Simulation summary

r²SCAN, harmonic run on Al₂B₈Co₇Fe₂ in #44 finished: vibrational entropy S_vib at 298 K (r2SCAN) = 314 J/(mol K), highest zone-centre mode frequency from r²SCAN, neglecting LO–TO splitting = 790 cm⁻¹, max. imag. phonon freq. (r2SCAN, listed as negative, 0 if none) = 0 cm⁻¹, softest optical mode frequency at the Γ point (r2SCAN, negative for an unstable mode) = 76 cm⁻¹, mean vibrational frequency from the r²SCAN functional = 390 cm⁻¹, ZPVE (r²SCAN) = 72.6 meV per atom
r²SCAN, harmonic run on CrTiN2 in I41/amd finished: vibrational entropy S_vib at 298 K (r2SCAN) = 60.4 J/(mol K), highest zone-centre mode frequency from r²SCAN, neglecting LO–TO splitting = 591 cm⁻¹, max. imag. phonon freq. (r2SCAN, listed as negative, 0 if none) = 0 cm⁻¹, softest optical mode frequency at the Γ point (r2SCAN, negative for an unstable mode) = 202 cm⁻¹, mean vibrational frequency from the r²SCAN functional = 392 cm⁻¹, ZPVE (r²SCAN) = 72.9 meV per atom
r²SCAN, harmonic run on wurtz-stannite Cu₂MgSe₄Si finished: vibrational entropy S_vib at 298 K (r2SCAN) = 273.6 J/(mol K), highest zone-centre mode frequency from r²SCAN, neglecting LO–TO splitting = 415 cm⁻¹, max. imag. phonon freq. (r2SCAN, listed as negative, 0 if none) = 0 cm⁻¹, softest optical mode frequency at the Γ point (r2SCAN, negative for an unstable mode) = 45 cm⁻¹, mean vibrational frequency from the r²SCAN functional = 181 cm⁻¹, ZPVE (r²SCAN) = 33.7 meV per atom
r²SCAN, harmonic run on HfPt₄Zn₃ in #51 finished: vibrational entropy S_vib at 298 K (r2SCAN) = 320.0 J/(mol K), highest zone-centre mode frequency from r²SCAN, neglecting LO–TO splitting = 217 cm⁻¹, max. imag. phonon freq. (r2SCAN, listed as negative, 0 if none) = 0 cm⁻¹, softest optical mode frequency at the Γ point (r2SCAN, negative for an unstable mode) = 29 cm⁻¹, mean vibrational frequency from the r²SCAN functional = 125 cm⁻¹, ZPVE (r²SCAN) = 23.2 meV per atom
r²SCAN, harmonic run on Hf3TiO8 in P-1 finished: vibrational entropy S_vib at 298 K (r2SCAN) = 218 J/(mol K), highest zone-centre mode frequency from r²SCAN, neglecting LO–TO splitting = 784 cm⁻¹, max. imag. phonon freq. (r2SCAN, listed as negative, 0 if none) = 0 cm⁻¹, softest optical mode frequency at the Γ point (r2SCAN, negative for an unstable mode) = 76 cm⁻¹, mean vibrational frequency from the r²SCAN functional = 376 cm⁻¹, ZPVE (r²SCAN) = 69.8 meV per atom
r²SCAN, harmonic run on HfN₅Y₄ in #79 finished: vibrational entropy S_vib at 298 K (r2SCAN) = 211 J/(mol K), highest zone-centre mode frequency from r²SCAN, neglecting LO–TO splitting = 509 cm⁻¹, max. imag. phonon freq. (r2SCAN, listed as negative, 0 if none) = 0 cm⁻¹, softest optical mode frequency at the Γ point (r2SCAN, negative for an unstable mode) = 47 cm⁻¹, mean vibrational frequency from the r²SCAN functional = 308 cm⁻¹, ZPVE (r²SCAN) = 57.2 meV per atom
r²SCAN, harmonic run on O₁₁SrTi₅ in #62 finished: vibrational entropy S_vib at 298 K (r2SCAN) = 298 J/(mol K), highest zone-centre mode frequency from r²SCAN, neglecting LO–TO splitting = 912 cm⁻¹, max. imag. phonon freq. (r2SCAN, listed as negative, 0 if none) = 0 cm⁻¹, softest optical mode frequency at the Γ point (r2SCAN, negative for an unstable mode) = 72 cm⁻¹, mean vibrational frequency from the r²SCAN functional = 380 cm⁻¹, ZPVE (r²SCAN) = 70.6 meV per atom
r²SCAN, harmonic run on CsFr₂H₃ in #164 finished: vibrational entropy S_vib at 298 K (r2SCAN) = 235.2 J/(mol K), highest zone-centre mode frequency from r²SCAN, neglecting LO–TO splitting = 693 cm⁻¹, max. imag. phonon freq. (r2SCAN, listed as negative, 0 if none) = 0 cm⁻¹, softest optical mode frequency at the Γ point (r2SCAN, negative for an unstable mode) = 26 cm⁻¹, mean vibrational frequency from the r²SCAN functional = 269 cm⁻¹, ZPVE (r²SCAN) = 50.0 meV per atom
r²SCAN, harmonic run on Al₃CoEr in #62 finished: vibrational entropy S_vib at 298 K (r2SCAN) = 137.0 J/(mol K), highest zone-centre mode frequency from r²SCAN, neglecting LO–TO splitting = 403 cm⁻¹, max. imag. phonon freq. (r2SCAN, listed as negative, 0 if none) = 0 cm⁻¹, softest optical mode frequency at the Γ point (r2SCAN, negative for an unstable mode) = 70 cm⁻¹, mean vibrational frequency from the r²SCAN functional = 224 cm⁻¹, ZPVE (r²SCAN) = 41.7 meV per atom
r²SCAN, harmonic run on V8O in P42/mnm finished: vibrational entropy S_vib at 298 K (r2SCAN) = 204.3 J/(mol K), highest zone-centre mode frequency from r²SCAN, neglecting LO–TO splitting = 685 cm⁻¹, max. imag. phonon freq. (r2SCAN, listed as negative, 0 if none) = 0 cm⁻¹, softest optical mode frequency at the Γ point (r2SCAN, negative for an unstable mode) = 115 cm⁻¹, mean vibrational frequency from the r²SCAN functional = 265 cm⁻¹, ZPVE (r²SCAN) = 49.2 meV per atom
r²SCAN, harmonic run on Pr₅Si₄ in #92 finished: vibrational entropy S_vib at 298 K (r2SCAN) = 331.2 J/(mol K), highest zone-centre mode frequency from r²SCAN, neglecting LO–TO splitting = 343 cm⁻¹, max. imag. phonon freq. (r2SCAN, listed as negative, 0 if none) = 0 cm⁻¹, softest optical mode frequency at the Γ point (r2SCAN, negative for an unstable mode) = 47 cm⁻¹, mean vibrational frequency from the r²SCAN functional = 154 cm⁻¹, ZPVE (r²SCAN) = 28.6 meV per atom
r²SCAN, harmonic run on Hf₃N₈Y₅ in #166 finished: vibrational entropy S_vib at 298 K (r2SCAN) = 331 J/(mol K), highest zone-centre mode frequency from r²SCAN, neglecting LO–TO splitting = 613 cm⁻¹, max. imag. phonon freq. (r2SCAN, listed as negative, 0 if none) = 0 cm⁻¹, softest optical mode frequency at the Γ point (r2SCAN, negative for an unstable mode) = 114 cm⁻¹, mean vibrational frequency from the r²SCAN functional = 315 cm⁻¹, ZPVE (r²SCAN) = 58.6 meV per atom
r²SCAN, harmonic run on CdSnGeAsP in P1, element: Cd finished: vibrational entropy S_vib at 298 K (r2SCAN) = 186.0 J/(mol K), centroid of the Cd-projected phonon DOS calculated with r2SCAN = 85 cm⁻¹, cadmium mean force constant ⟨F⟩ calculated with r2SCAN = 67 N/m
r²SCAN, harmonic run on Ca₆O₈Ti in #225 finished: vibrational entropy S_vib at 298 K (r2SCAN) = 280 J/(mol K), highest zone-centre mode frequency from r²SCAN, neglecting LO–TO splitting = 587 cm⁻¹, max. imag. phonon freq. (r2SCAN, listed as negative, 0 if none) = 0 cm⁻¹, softest optical mode frequency at the Γ point (r2SCAN, negative for an unstable mode) = 131 cm⁻¹, mean vibrational frequency from the r²SCAN functional = 321 cm⁻¹, ZPVE (r²SCAN) = 59.7 meV per atom
r²SCAN, harmonic run on B₄FeGd in #55 finished: vibrational entropy S_vib at 298 K (r2SCAN) = 84.6 J/(mol K), highest zone-centre mode frequency from r²SCAN, neglecting LO–TO splitting = 917 cm⁻¹, max. imag. phonon freq. (r2SCAN, listed as negative, 0 if none) = 0 cm⁻¹, softest optical mode frequency at the Γ point (r2SCAN, negative for an unstable mode) = 112 cm⁻¹, mean vibrational frequency from the r²SCAN functional = 468 cm⁻¹, ZPVE (r²SCAN) = 87.0 meV per atom
r²SCAN, harmonic run on Ni2ZnSi2 in P-3m1 finished: vibrational entropy S_vib at 298 K (r2SCAN) = 129.5 J/(mol K), highest zone-centre mode frequency from r²SCAN, neglecting LO–TO splitting = 431 cm⁻¹, max. imag. phonon freq. (r2SCAN, listed as negative, 0 if none) = 0 cm⁻¹, softest optical mode frequency at the Γ point (r2SCAN, negative for an unstable mode) = 134 cm⁻¹, mean vibrational frequency from the r²SCAN functional = 232 cm⁻¹, ZPVE (r²SCAN) = 43.1 meV per atom
r²SCAN, harmonic run on Zn3Al24O40 in Cm finished: vibrational entropy S_vib at 298 K (r2SCAN) = 804 J/(mol K), highest zone-centre mode frequency from r²SCAN, neglecting LO–TO splitting = 888 cm⁻¹, max. imag. phonon freq. (r2SCAN, listed as negative, 0 if none) = 0 cm⁻¹, softest optical mode frequency at the Γ point (r2SCAN, negative for an unstable mode) = 57 cm⁻¹, mean vibrational frequency from the r²SCAN functional = 473 cm⁻¹, ZPVE (r²SCAN) = 88.0 meV per atom
r²SCAN, harmonic run on CNb₂S MAX phase in #194 finished: vibrational entropy S_vib at 298 K (r2SCAN) = 93.2 J/(mol K), highest zone-centre mode frequency from r²SCAN, neglecting LO–TO splitting = 643 cm⁻¹, max. imag. phonon freq. (r2SCAN, listed as negative, 0 if none) = 0 cm⁻¹, softest optical mode frequency at the Γ point (r2SCAN, negative for an unstable mode) = 89 cm⁻¹, mean vibrational frequency from the r²SCAN functional = 296 cm⁻¹, ZPVE (r²SCAN) = 55.0 meV per atom
r²SCAN, harmonic run on Cu₂HgSSnTe₃ in #8 finished: vibrational entropy S_vib at 298 K (r2SCAN) = 345.6 J/(mol K), highest zone-centre mode frequency from r²SCAN, neglecting LO–TO splitting = 289 cm⁻¹, max. imag. phonon freq. (r2SCAN, listed as negative, 0 if none) = 0 cm⁻¹, softest optical mode frequency at the Γ point (r2SCAN, negative for an unstable mode) = 35 cm⁻¹, mean vibrational frequency from the r²SCAN functional = 123 cm⁻¹, ZPVE (r²SCAN) = 22.9 meV per atom
r²SCAN, harmonic run on Cu₂S₂Se₂SnZn in #42 finished: vibrational entropy S_vib at 298 K (r2SCAN) = 280.8 J/(mol K), highest zone-centre mode frequency from r²SCAN, neglecting LO–TO splitting = 316 cm⁻¹, max. imag. phonon freq. (r2SCAN, listed as negative, 0 if none) = 0 cm⁻¹, softest optical mode frequency at the Γ point (r2SCAN, negative for an unstable mode) = 64 cm⁻¹, mean vibrational frequency from the r²SCAN functional = 169 cm⁻¹, ZPVE (r²SCAN) = 31.4 meV per atom
r²SCAN, harmonic run on Bi₄Cs₃ in #71 finished: vibrational entropy S_vib at 298 K (r2SCAN) = 441.7 J/(mol K), highest zone-centre mode frequency from r²SCAN, neglecting LO–TO splitting = 114 cm⁻¹, max. imag. phonon freq. (r2SCAN, listed as negative, 0 if none) = 0 cm⁻¹, softest optical mode frequency at the Γ point (r2SCAN, negative for an unstable mode) = 7 cm⁻¹, mean vibrational frequency from the r²SCAN functional = 52 cm⁻¹, ZPVE (r²SCAN) = 9.7 meV per atom
r²SCAN, harmonic run on CaO finished: vibrational entropy S_vib at 298 K (r2SCAN) = 39.6 J/(mol K), highest zone-centre mode frequency from r²SCAN, neglecting LO–TO splitting = 284 cm⁻¹, max. imag. phonon freq. (r2SCAN, listed as negative, 0 if none) = 0 cm⁻¹, softest optical mode frequency at the Γ point (r2SCAN, negative for an unstable mode) = 284 cm⁻¹, mean vibrational frequency from the r²SCAN functional = 295 cm⁻¹, ZPVE (r²SCAN) = 54.9 meV per atom [measured: standard entropy = 39.75 J/(mol K), highest zone-centre phonon = 311 cm⁻¹]